Calculated properties

Task: estimate the MACE-MPA-0 (machine-learned potential) result for kawazulite (Bi2SeTe2) (remark: doubtful: it includes the strain energy of another functional's geometry).
Answer: formation energy -0.33 eV per atom
Experiment gives it a formation enthalpy of -102 kJ/mol (at 298 K, by electromotive force measurements).

Task: estimate the hybrid DFT (HSE06) result for Na3AgS2 (space group Ibam, orthorhombic).
Answer: calculated Eg 3.23 eV

Task: estimate the derived from perturbation theory for the dielectric response (r2SCAN) result for tungstenite (tungsten disulphide) (space group P63/mmc, hexagonal).
Answer: refractive index for light polarised along the slowest principal axis 3.64 and mean Born effective charge Z* of tungsten -0.39 e

Q: What does r2SCAN+U give for Li3CrO3F (space group Pmmm, orthorhombic)?
A: The formation energy is -2.43 eV per atom.

Task: estimate the hybrid DFT (HSE06) result for HgHfF6 (space group R-3).
Answer: magnetic moment per atom 0.00 μB/atom

Q: What does DFT (r2SCAN) give for Cs2RbSbO3 (space group P213) (temperature: 300)?
A: The κL along the highest-κ direction at room temperature (r2SCAN, BTE) is 0.68 W/mK, the κL (avg., isotopically pure, 300 K, r2SCAN-BTE) is 0.68 W/mK, the r2SCAN BTE 4ph share of heat-carrying phonon scattering at room temperature is 20 % and the mean free path above which phonons carry half of the heat at room temperature (Boltzmann transport, r²SCAN) is 15.8 nm.

Q: What does r2SCAN+rVV10 give for AuInTe2 (space group P-42m, tetragonal)?
A: The ρ_calc is 7.10 g/cm3 and the cohesive energy per atom is 3.12 eV per atom.

Task: estimate the r2SCAN+D3(BJ) result for a two-dimensional (2D) nanosheet of O1-cobalt dioxide (space group P-3m1, trigonal) (number of layers: 2).
Answer: cleavage energy 0.38 J m-2

Task: estimate the r2SCAN, of the electrons alone, at long wavelengths result for PbCuScS3 (space group C2/m, monoclinic).
Answer: n 3.070 and birefringence δ 0.272

Q: What does hybrid DFT (HSE06) give for MgAl2Se4 (space group R-3m, rhombohedral)?
A: The calculated Eg is 2.05 eV.

Task: estimate the DFT (r2SCAN) result for VMn2FeP4 (space group Cc, monoclinic).
Answer: magnetic moment per atom 0.62 μB/atom

Q: What does r2SCANh give for vanadium monoxide (space group Pmmn, orthorhombic)?
A: The mean atomic volume is 9.8 Å3/atom.
As measured, VO (Fm-3m) has a volume of 8.57 Å³/atom (diffraction).

Q: What does PBEsol+DMFT at 600 K with U = 6.8 eV give for FeS (space group R32) (u: 6.8, double counting: following, kelvin: 600)?
A: The DMFT magnetic-ion character of the band-edge states (lesser of the two edge values, 0 if there is no gap or a broad band defines it) is 0.0 %.

Q: What does PBE+SOC give for damiaoite (PtIn2)?
A: The electronic density of states near the Fermi level (within about 0.2 eV) is 0.402 states/eV per atom and the Fermi velocity averaged over the Fermi surface is 10.34 10⁵ m/s.

Q: What does GFN1-xTB (tight binding) give for titanium (space group P6/mmm, hexagonal) (external pressure of 4 GPa)?
A: The lowest zone-centre optic mode frequency (negative when imaginary) is -63.59 1/cm.

Q: What does DFT (PBEsol) give for B2 CuBe?
A: The mean linear thermal expansion coefficient at room temperature (full QHA, PBEsol) is 14.6 ×10⁻⁶ K⁻¹ and the degree of compensation of positive thermal expansion by NTE modes at room temperature, calculated with PBEsol is 0.0 %.

Task: estimate the DFT (r2SCAN) result for Mn2NbAl (space group Fm-3m).
Answer: magnetic moment per atom 1.30 μB/atom

Q: What does DFT (r2SCAN) give for Mg3Sc2Ge3O12 (space group Ia-3d, cubic)?
A: The formation energy is -2.64 eV per atom.

Q: What does linear response in PBEsol give for scandium monosulfide (space group P63/mmc, hexagonal)?
A: The electron-phonon coupling parameter λel-ph is 0.34.
Experiment gives ScS (rocksalt, Fm-3m) an electron–phonon coupling constant of 0.61 (ceramic, by McMillan's formula, specific heat with McMillan formula).

Q: What does hybrid DFT (HSE06) give for lead(II,IV) oxide (space group Pbam, orthorhombic)?
A: The calculated Eg is 1.98 eV.
In the lab, Pb3O4 (P42/mbc) shows a band gap of 2.1 eV (diffuse reflectance spectroscopy).

Q: What does PET-MAD-S 1.6 (machine-learned potential) give for HfSiC2 (space group P3m1, trigonal)?
A: The lowest zone-centre optic mode frequency (negative when imaginary) is 194.7 1/cm, the lattice thermal conductivity (κxx + κyy + κzz)/3 at room temperature is 70.55 W/mK, the phonon thermal conductivity perpendicular to the c-axis at room temperature is 75.49 W/mK, the κL,c(300 K) is 60.66 W/mK and the κl,avg (300 K, no isotope scattering) is 73.63 W/mK.

Task: estimate the PET-OMat-S (machine-learned potential) result for SnGeSTe (space group R3m).
Answer: lowest zone-centre optic mode frequency (negative when imaginary) 53.33 1/cm

Q: What does DFT (r2SCAN) give for LiVO2 (space group Cm, monoclinic)?
A: The maximum local magnetic moment is 1.37 Bohr magnetons, the saturation magnetization is 0.00 T and the energetic preference for ferromagnetism over the lowest-lying alternative ordering is -102 meV per magnetic atom.

Task: estimate the DFT (r2SCAN) result for NbTc (space group Pm-3m, cubic).
Answer: formation energy -0.42 eV per atom

Task: estimate the DFT (r2SCAN) result for a two-dimensional (2D) nanosheet of H2CrO2 (space group Cmc21, orthorhombic) (number of layers: 2) (remark: not the ground state).
Answer: conduction-band effective mass 0.62 m_e

Task: estimate the anisotropic Eliashberg theory in PBEsol result for ordered Ba0.5Sr0.5AlSi (space group Pmm2, orthorhombic).
Answer: anisotropic Eliashberg Tc 5.5 K

Q: What does PET-OMAD-S (machine-learned potential) give for MgZnTe2 (space group P-4m2)?
A: The transverse elastic wave velocity in the polycrystal is 1.851 km/s and the θD from elastic constants is 197.6 K.

Q: What does PET-OMAD-S (machine-learned potential) give for YGaN2 (space group I-42d, tetragonal)?
A: The lowest zone-centre optic mode frequency (negative when imaginary) is 177.0 1/cm.

Task: estimate the r2SCAN+rVV10 result for Na2PdF4 (space group I4/mmm, tetragonal).
Answer: ρ_calc 4.14 g/cm3, ΔE vs. competing phases 269 meV per atom and cohesive energy per atom 3.55 eV per atom

Task: estimate the DFT (r2SCAN) result for lithium titanyl arsenate (space group Aem2, orthorhombic).
Answer: ρ_calc 3.69 g/cm3, ΔE vs. competing phases 52 meV per atom and cohesive energy per atom 5.20 eV per atom

Task: estimate the a switching path (energies and Berry phases in r2SCAN) result for polar corundum gallium ferrite.
Answer: theoretical polarization switching field 26.3 MV/cm

Q: What does r2SCAN+rVV10 give for Cs2InBrF4 (space group P4/mmm, tetragonal)?
A: The mean atomic volume is 23.6 Å3/atom.